{"formula": "NiWO4", "sg": "Cmmm", "xc": "r2SCAN meta-GGA", "heat of formation [eV per atom]": -1.9, "experimental value": "NiWO4 (P2/c): formation enthalpy -1127 kJ/mol"}
{"formula": "Sr2Ni2Ga3", "sg": "C2/m", "xc": "r2SCAN meta-GGA", "heat of formation [eV per atom]": -0.4}
{"formula": "Ba₂IClF₂", "sg": "P4mm", "xc": "r2SCAN+rVV10", "heat of formation [eV per atom]": -3.4}
{"formula": "calcium palladium platinum antimonide Ca₂Pd₃PtSb₄", "sg": "P-4m2", "xc": "r2SCAN meta-GGA", "heat of formation [eV per atom]": -0.7}
{"formula": "strontium lanthanum indium selenide Sr₂LaInSe₄", "sg": "P2/m", "xc": "r2SCAN+rVV10", "heat of formation [eV per atom]": -1.9}
{"formula": "intermetallic La₂Au₃Ag", "sg": "Pmm2", "xc": "MACE-MPA-0 (machine-learned potential)", "heat of formation [eV per atom]": -0.7}
{"formula": "sodium cobalt fluoride NaCoF₆", "sg": "R-3m", "xc": "r2SCAN+U", "heat of formation [eV per atom]": -1.9}
{"formula": "Li4ZnGa2SnO8", "sg": "P43212", "xc": "r2SCAN+rVV10", "heat of formation [eV per atom]": -2.1}
{"formula": "CdSnP₀.₅As₁.₅", "sg": "I-42d", "case": "configurationally random alloy", "xc": "r2SCAN+rVV10", "heat of formation [eV per atom]": -0.2}
{"formula": "CaAg4Zn2", "sg": "I4/mmm", "xc": "r2SCAN+SOC", "heat of formation [eV per atom]": -0.2}
{"formula": "strontium lanthanum iron oxide Sr₃LaFe₄O₁₂", "sg": "Im-3m", "xc": "r2SCAN+U", "heat of formation [eV per atom]": -2.4}
{"formula": "intermetallic Ta₂₄W₇Mo", "sg": "Fm-3m", "xc": "r2SCAN meta-GGA", "heat of formation [eV per atom]": 0.0}
{"formula": "C₁₃H₉BrN₂O₂Te", "sg": "P2₁/c", "xc": "rVV10", "heat of formation [eV per atom]": -0.1}
{"formula": "magnesium mercury oxide MgHg₃O₄", "sg": "Cmmm", "xc": "r2SCAN meta-GGA", "heat of formation [eV per atom]": -0.9}
{"formula": "lanthanum gold zinc germanide La₂Au₃Zn₄Ge", "sg": "P-4m2", "xc": "r2SCAN meta-GGA", "heat of formation [eV per atom]": -0.6}
{"formula": "intermetallic Y₂Au₂ZnHg₂", "sg": "P-1", "case": "P-1 site ordering, fraction of unlike pairs = 75%", "xc": "r2SCAN meta-GGA", "heat of formation [eV per atom]": -0.6}
{"formula": "Ga₄Ba₂Te₅Se₃", "sg": "Pm", "xc": "BEEF-vdW", "heat of formation [eV per atom]": -0.9}
{"formula": "Cu₂MgSiS₂Te₂", "sg": "C2", "xc": "PET-OMAD-S (machine-learned potential)", "heat of formation [eV per atom]": -0.5}
{"formula": "barium arsenide BaAs", "sg": "P-62m", "xc": "r2SCAN+rVV10", "heat of formation [eV per atom]": -1.3}
{"formula": "hafnium tin silicide Hf₅SnSi₂", "sg": "I4/mcm", "xc": "MS1", "remark": "doubtful: it includes the strain energy of another functional's geometry", "heat of formation [eV per atom]": -0.6}
{"formula": "Ga4SnBi2Se", "sg": "I-42m", "xc": "HSE06 hybrid DFT", "heat of formation [eV per atom]": -0.1}
{"formula": "Bi₂YO₄Se", "sg": "P4/mmm", "xc": "r2SCAN meta-GGA", "heat of formation [eV per atom]": -1.9}
{"formula": "Mg₂InO₅B", "sg": "P2/m", "xc": "DFT (PBEsol)", "heat of formation [eV per atom]": -2.4}
{"formula": "chalcopyrite CdSiAs2", "sg": "I-42d", "xc": "r2SCAN-L", "heat of formation [eV per atom]": -0.2, "experimental value": "formation enthalpy -74.5 kJ/mol"}
{"formula": "zirconium molybdenum nitride ZrMo₂N₄", "sg": "Cmc2₁", "xc": "r2SCAN meta-GGA", "heat of formation [eV per atom]": -1.1}
{"formula": "CuNi2AsO6", "sg": "R3", "xc": "r2SCAN+U", "heat of formation [eV per atom]": -1.1}
{"formula": "intermetallic HfNbNi", "sg": "Ima2", "xc": "SCAN", "remark": "doubtful: it includes the strain energy of another functional's geometry", "heat of formation [eV per atom]": -0.3}
{"formula": "lithium americium oxide Li₅AmO₆", "sg": "C2/m", "xc": "r2SCAN meta-GGA", "heat of formation [eV per atom]": -2.1}
{"formula": "intermetallic NiIr₂Zn₈", "sg": "Immm", "xc": "r2SCAN meta-GGA", "heat of formation [eV per atom]": -0.2}
{"formula": "titanium vanadium chromium antimonide TiVCrSb₃", "sg": "P-6c2", "xc": "r2SCAN meta-GGA", "heat of formation [eV per atom]": -0.3}
{"formula": "Pd₂SI₂", "sg": "I4₁/amd", "xc": "r2SCAN+rVV10", "heat of formation [eV per atom]": -0.3}
{"formula": "Zn₃MgSeTe₃", "sg": "Amm2", "xc": "WC", "remark": "doubtful: it includes the strain energy of another functional's geometry", "heat of formation [eV per atom]": -0.4}